Calculated properties

According to DD-RSH-CAM, Be1 Te1 [F-43m] (-0.5% uniaxial strain parallel to [001]) has a calculated band gap of 2.82 eV. Experiment gives unstrained Be1 Te1 (F-43m) a band gap of 2.8 eV.
At the sX-LDA level, zinc-blende ZnSe [F-43m] shows a calculated band gap of 2.31 eV. Experimentally, it has a band gap of 2.6 eV (0 K).
According to mTASK, At1 I3 Si1 [Pmn2_1] has a calculated band gap of 3.83 eV.
According to GW (G0W0@r2SCAN), alpha-Pb3V2O8 [C2] has a calculated band gap of 4.60 eV.
At the HSE06 hybrid DFT level, a random alloy of Mo(Se0.3665Te0.6335)2 [P6_3/mmc] shows a calculated band gap of 1.29 eV.
At the DFT (PBEsol) level, Br1 In1 [Fm-3m] shows a calculated band gap of 0.82 eV. Experiment gives Br1 In1 (Cmcm) a band gap of 2.13 eV (an indirect exciton gap, at 2 K, by wavelength-modulated absorption, on a single crystal).
At the r2SCAN+rVV10 level, orthorhombic ZnAs shows a calculated band gap of 0.60 eV. In experiments on ZnAs (Pbca), the band gap is 0.9 eV (diffuse reflectance).
According to r2SCAN+rVV10, Ca1 O3 Te1 [P2_1] has a calculated band gap of 3.28 eV.
According to r2SCAN+rVV10, Pb5 Se2 Te3 [R-3m] has a calculated band gap of 0.77 eV.
At the DFT (PBEsol) level, In2B4PSb5 [P3m1] (-0.75% biaxial strain in the (0001) plane) shows a calculated band gap of 0.00 eV.
At the HSE06 hybrid DFT level, Ga2 Mg3 O6 [R3m] (constrained to the Mg3In2O6 lattice) shows a calculated band gap of 3.05 eV.
According to HSE06 hybrid DFT, chrysoberyl (BeAl2O4) has a calculated band gap of 8.33 eV. When it is measured, the band gap is 9.0 eV (single crystal, 300 K, estimate from VUV reflection and luminescence excitation spectra).
According to HSE06 hybrid DFT, Ce2 Cs1 Cu1 S3 Se1 [Cmcm] has a calculated band gap of 2.07 eV.
At the r2SCAN meta-GGA level, MgPt2Ga [P4/mmm] shows a calculated band gap of 0.00 eV.
According to HSE06 hybrid DFT, Cl7 Na3 Ti1 [Cm] has a calculated band gap of 2.65 eV.
According to r2SCAN+rVV10, K2InPuBr6 [P21/c] has a calculated band gap of 1.05 eV.